DFT results

rhombohedral barium lanthanum bismuth oxide Ba₂LaBiO₆ (R3̄); DFT (r2SCAN); energy above hull (E_hull) 0.0 meV/atom; cohesive energy E_c 5.33 eV per atom; crystal density 7.00 g/cm3; formation energy per atom including spin-orbit coupling -2.553 eV per atom
monoclinic bismuth gold sulfide Bi₃AuS₅ (C2/m); r²SCAN+rVV10; energy above hull (E_hull) 45 meV/atom; cohesive energy E_c 3.32 eV per atom; crystal density 7.24 g/cm3; formation energy per atom including spin-orbit coupling -0.239 eV per atom
orthorhombic rubidium silver bismuth antimonide Rb₄Ag₂BiSb (Amm2); r²SCAN+rVV10; energy above hull (E_hull) 0.0 meV/atom; cohesive energy E_c 2.30 eV per atom; crystal density 4.90 g/cm3; formation energy per atom including spin-orbit coupling -0.420 eV per atom
tetragonal magnesium nickel chromium oxide Mg₆NiCrO₈ (P4/mmm); r²SCAN+U; energy above hull (E_hull) 111 meV/atom; crystal density 4.23 g/cm3
K3RaCu7S6 (C2/m); DFT (r2SCAN); energy above hull (E_hull) 0.0 meV/atom; cohesive energy E_c 3.74 eV per atom; crystal density 4.41 g/cm3; formation energy per atom including spin-orbit coupling -0.855 eV per atom
orthorhombic CuScGeSe₃ (Cmcm); DFT (r2SCAN); energy above hull (E_hull) 140 meV/atom; cohesive energy E_c 4.06 eV per atom; crystal density 5.28 g/cm3
tetragonal barium thorium sulfide Ba₂ThS₆ (P4₂/nmc); r²SCAN+rVV10; energy above hull (E_hull) 0.0 meV/atom; cohesive energy E_c 5.20 eV per atom; crystal density 4.80 g/cm3; formation energy per atom including spin-orbit coupling -1.944 eV per atom
monoclinic C₂₀H₁₈Cr (P2₁/c); r²SCAN+rVV10; energy above hull (E_hull) 157 meV/atom; cohesive energy E_c 5.12 eV per atom; crystal density 1.38 g/cm3
monoclinic barium lanthanum manganese telluride BaLaMnTe₄ (P2₁/m); r²SCAN+rVV10; energy above hull (E_hull) 39 meV/atom; cohesive energy E_c 4.29 eV per atom; crystal density 5.88 g/cm3
monoclinic sodium silver plutonium sulfide NaAgPuS₃ (P2₁/m); DFT (r2SCAN); energy above hull (E_hull) 21 meV/atom; cohesive energy E_c 3.99 eV per atom; crystal density 5.50 g/cm3; formation energy per atom including spin-orbit coupling -1.327 eV per atom
triclinic CoTe₆O₁₃ (P1̄); r²SCAN+U; energy above hull (E_hull) 6 meV/atom; crystal density 5.96 g/cm3; formation energy per atom including spin-orbit coupling -1.164 eV per atom [observed: CoTe6O13 (R-3): formation enthalpy = -1.147 eV per atom (at 298 K, by acid-solution calorimetry)]
hexagonal perovskite BaNiO₃; DFT (r2SCAN); energy above hull (E_hull) 0.0 meV/atom; cohesive energy E_c 5.00 eV per atom; crystal density 6.13 g/cm3
trigonal calcium silver aluminum fluoride CaAgAlF₆ (P3̄1c); DFT (r2SCAN); energy above hull (E_hull) 61 meV/atom; cohesive energy E_c 4.88 eV per atom; crystal density 3.84 g/cm3
LaCe2GeN5 (I4/mcm); DFT (r2SCAN); energy above hull (E_hull) 0.0 meV/atom; cohesive energy E_c 5.72 eV per atom; crystal density 7.44 g/cm3
triclinic Ni₂As₂O₇ (P1); r²SCAN+U; energy above hull (E_hull) 25 meV/atom; crystal density 4.99 g/cm3
monoclinic Fr₂Ga₂As₂Se (C2/m); r²SCAN+rVV10; energy above hull (E_hull) 81 meV/atom; crystal density 6.11 g/cm3; formation energy per atom including spin-orbit coupling -0.704 eV per atom